PBEsol predicts that orthorhombic HfSnGe2O8 (Cmm2) has a wavenumber of the lowest-lying optical phonon at the Brillouin zone centre (negative if imaginary) of 84.89 1/cm, a relative permittivity εr (electronic contribution, averaged over directions) of 4.698, an average lattice thermal conductivity at room temperature of 12.85 W/m-K, an isotopically pure lattice thermal conductivity κ_pure at room temperature, averaged over x, y and z of 13.06 W/m-K and a n∞ (orientational average) of 2.167.
HSE06 predicts that B on Ge's site in amorphous GeO2 (remark: this method missed its lab check; a learned potential made the glass) has a standard deviation of the vertical 0 → -1 trap level above the valence band edge, taken over sites of 0.43 eV and a standard deviation of the vertical -1 → 0 trap level above the valence band edge, taken over sites of 0.14 eV.
r²SCAN+rVV10 predicts that non-crystalline silicon-carbon (10 at.% Si and 90 at.% C, 2.062 g/cm3) (remark: a learned potential made the glass) has a pressure (p) of -1.2 GPa.
r²SCAN predicts that monoclinic MgCu2In2S5 (Cm) (+4.5% biaxial strain in the (010) plane, other dimensions held) has a wavenumber of the lowest-lying optical phonon at the Brillouin zone centre (negative if imaginary) of 46.46 1/cm.
r²SCAN+rVV10 predicts that rhombohedral Bi3MnSe6 (R3) has a Mn-projected spin moment magnitude from a calculation with spin-orbit coupling of 3.96 μB and a net spin moment μS from a spin-orbit calculation of 3.97 μB per formula unit.
r²SCAN+rVV10 gives Cu3TaTe2Se2 (Cmm2) a modulus of rigidity (G) of 25.7 GPa, a Young's modulus (Y) of 63.5 GPa, a Poisson ratio of 0.24, a density of 6.81 g/cc, a bulk modulus of 39.9 GPa and a universal elastic anisotropy index of 0.09.
r²SCAN with spin–orbit coupling gives electrons in orthorhombic La3ReO8 (Cmcm) a thermoelectric power (TEP) at 900 K with doping of 1e+18 per cubic centimetre of -770 μV/K, a thermoelectric power (TEP) at 900 K with doping of 1e+19 per cubic centimetre of -572 μV/K, a thermoelectric power (TEP) at 900 K with doping of 1e+20 per cubic centimetre of -374 μV/K and a thermoelectric power (TEP) at 900 K with doping of 1e+21 per cubic centimetre of -177 μV/K.
PBEsol+DMFT gives a sheet of rhombohedral chromium(III) iodide (2 layers) a computed electronic band gap of 1.26 eV. Measurements on CrI3 (R-3) find an optical gap of 1.51 eV (film, 2 layers, 10 K, transmission absorption spectroscopy).
PBEsol predicts that trigonal VHfWC3 (P-3m1) (remark: without LO-TO splitting) has an ω_max(Γ) of 711 1/cm.
r²SCAN gives tetragonal Np2Ti2O5S2 (I4/mmm) a Np-projected spin moment magnitude from a calculation with spin-orbit coupling of 3.18 μB and a net spin moment μS from a spin-orbit calculation of 7.72 μB per formula unit.
r²SCAN+rVV10 predicts that monoclinic CoSiTe4 (P2_1) has a volume per atom of 26.5 Å^3/atom.
r²SCAN+rVV10 gives the 121Sb Mössbauer spectrum of SbAs2P (Pm) a Sb Mössbauer isomer shift with respect to InSb of -3.32 mm/s, a Sb quadrupole coupling constant of 7.07 mm/s, a main component Vzz of the EFG tensor at Sb of -16.1 ×10²¹ V/m² and a (Vxx − Vyy)/Vzz at the Sb site of 0.25.
r²SCAN predicts that rhombohedral Sc3MgCu4 (R-3m) has a ΔEf of -0.23 eV per atom.
r²SCAN gives rhombohedral Sc4RhAgGa2 (R-3m) a CIELAB lightness of 70, a CIE a* of -1, a b* of 3 and a chroma (C*ab) of 3.
HSE06 predicts that SmAuSn (P63mc) has an a-axis electrical conductivity per relaxation time σ/τ of the undoped material at room temperature of 61 ×10¹⁸ per Ω m s, an a-axis electrical conductivity per relaxation time σ/τ of the undoped material at 600 K of 64 ×10¹⁸ per Ω m s, an a-axis electrical conductivity per relaxation time σ/τ of the undoped material at 900 K of 68 ×10¹⁸ per Ω m s, a relaxation-time-normalized electrical conductivity of the undoped crystal parallel to the c axis at room temperature of 21 ×10¹⁸ per Ω m s, a relaxation-time-normalized electrical conductivity of the undoped crystal parallel to the c axis at 600 K of 22 ×10¹⁸ per Ω m s and a relaxation-time-normalized electrical conductivity of the undoped crystal parallel to the c axis at 900 K of 25 ×10¹⁸ per Ω m s.
r²SCAN predicts that La5Ni2As (I4/mcm) has a main component Vzz of the EFG tensor at Ni of -3.87 ×10²¹ V/m², a (Vxx − Vyy)/Vzz at the Ni site of 0.05, a magnitude of the Ni quadrupole coupling constant of 15.1 MHz, a highest ν_NQR(Ni) of 7.58 MHz, a main component Vzz of the EFG tensor at As of -3.38 ×10²¹ V/m² and a (Vxx − Vyy)/Vzz at the As site of 0.00.
CCSD(T) embedded in RPA+ gives Fe_i diffusion in polar orthorhombic hafnium dioxide (q = 0, unpaired electrons: 2) (remark: The program warned of embedding_open_shell_cut; this method missed its lab check) an energy barrier to migration along [0 0 1] of 1.57 eV.
HSE06 gives V4WRu (P4/mmm) a DOS within ~0.2 eV of EF of 0.496 states/eV per atom.
r²SCAN gives orthorhombic YRu2Ga3 (Cmcm) an absorptive part of the interband relative permittivity at 0.5 eV of 79, an absorptive part of the interband relative permittivity at 0.75 eV of 45, an absorptive part of the interband relative permittivity at 1 eV of 32, an absorptive part of the interband relative permittivity at 1.25 eV of 27, an absorptive part of the interband relative permittivity at 1.5 eV of 21 and an absorptive part of the interband relative permittivity at 2 eV of 16.
r²SCAN+rVV10 predicts that monoclinic C3S2Cl4 (P2_1/c) has a hole effective mass along the a axis of 1.5 mₑ and a hole effective mass along b of 40 mₑ.
HSE06 gives tetragonal Mg2TeSe (I-42d) a computed Eg (direct) of 3.27 eV.
r²SCAN gives monoclinic Ca2ZnO3 (P2_1/m) a me* of 0.38 mₑ.
rVV10 predicts that Mo3SSe4Te (Cm) (-3.6% biaxial strain in the (100) plane, other dimensions held) (remark: doubtful: two programs disagree under rVV10) has an E(ε) − E(0) of 29.20 meV per atom.
r²SCAN predicts that monoclinic Cd2RhF8 (C2/m) has a valence-band hole effective mass at an angle of 11° to c of 17 mₑ and a mh* (11° from a*) of 40 mₑ.